First-principles data

Compound & Symmetry & Theory & Remark & Bulk over shear modulus & Longitudinal sound speed [km/s] & Transverse sound speed [km/s] & Mean sound speed [km/s] & Debye temperature [K] & Minimum lattice thermal conductivity [W/(m K)] & measured \\
\hline
rhombohedral Ba$_{2}$Rh$_{6}$SnAs & #148 & r²SCAN & metallic, and in good metals electrons carry most of the heat & 3.58 & 4.25 & 1.92 & 2.16 & 233 & 0.59 & - \\
GaCr3S6 & P3m1 & r²SCAN & - & 1.84 & 5.90 & 3.31 & 3.68 & 415 & 1.0 & - \\
Y3GeO7 & C2221 & r²SCAN & - & 1.88 & 7.12 & 3.97 & 4.42 & 566 & 1.5 & - \\
La2OS2 & Pnma & r²SCAN & - & 2.19 & 4.49 & 2.39 & 2.67 & 278 & 0.63 & - \\
cubic Ca$_{2}$BiO$_{4}$ & #227 & r²SCAN & - & 2.98 & 5.37 & 2.58 & 2.91 & 346 & 0.94 & - \\
CaNiPd2Ga4 & R-3m & r²SCAN & metallic, and in good metals electrons carry most of the heat & 2.71 & 4.26 & 2.12 & 2.38 & 275 & 0.72 & - \\
jadeite (NaAlSi$_{2}$O$_{6}$) & #15 & r²SCAN & - & 1.58 & 8.78 & 5.15 & 5.71 & 787 & 2.3 & longitudinal speed of sound = 8.76 km/s (pyroxene (jadeite)), transverse speed of sound = 5.35 km/s (jadeite, 298 K, Voigt-Reuss-Hill average), mean speed of sound = 5.578 km/s (measured elastic constants), Debye temperature = 768 K (single crystal, from elastic constants, mean sound speed from measured single-crystal elastic constants) \\
cubic Na$_{6}$(SO$_{4}$)$_{2}$ClF & #225 & r²SCAN & - & 1.56 & 5.86 & 3.44 & 3.81 & 471 & 1.2 & - \\
Cu2AlBS4 & I-4 & r²SCAN & - & 2.07 & 6.71 & 3.64 & 4.06 & 478 & 1.2 & - \\
BaTa2F12 & P1 & r²SCAN & - & 2.51 & 2.48 & 1.26 & 1.42 & 166 & 0.43 & - \\
YNiZnGa2 & I-4m2 & r²SCAN & metallic, and in good metals electrons carry most of the heat & 2.73 & 4.71 & 2.34 & 2.62 & 304 & 0.79 & - \\
tetragonal LaSc$_{4}$Zn$_{5}$ & #123 & r²SCAN & metallic, and in good metals electrons carry most of the heat & 1.81 & 4.85 & 2.73 & 3.04 & 335 & 0.78 & - \\
rhombohedral Y$_{3}$Ag$_{4}$SnS$_{8}$ & #166 & r²SCAN & metallic, and in good metals electrons carry most of the heat & 3.46 & 4.32 & 1.98 & 2.23 & 239 & 0.60 & - \\
cubic V$_{6}$FeCo & #200 & r²SCAN & metallic, and in good metals electrons carry most of the heat & 1.87 & 7.06 & 3.95 & 4.39 & 565 & 1.6 & - \\
monoclinic YScZr$_{2}$P$_{4}$ & #10 & r²SCAN & metallic, and in good metals electrons carry most of the heat & 1.55 & 6.84 & 4.03 & 4.46 & 493 & 1.1 & - \\
cubic Mg$_{6}$HfO$_{8}$ & #225 & r²SCAN & - & 1.38 & 7.53 & 4.57 & 5.05 & 687 & 1.9 & - \\